Simulation summary

Calculations on TmMnO3 (P63cm) with r²SCAN+U yield a cell volume per atom of 12.0 A^3/atom.
With PBEsol, we obtain for La2YBiO4Te2 (Amm2) (-1% uniaxial strain along [010]) a cell volume per atom of 20.3 A^3/atom.
With r2SCAN, we obtain for Li2SrGeS4 (I-42m) a cell volume per atom of 21.0 A^3/atom. Experimentally, it has a volume of 20.73 Å³/atom (293 K, diffraction).
With r2SCAN, we obtain for MoRh2 (Cmcm) a cell volume per atom of 14.2 A^3/atom.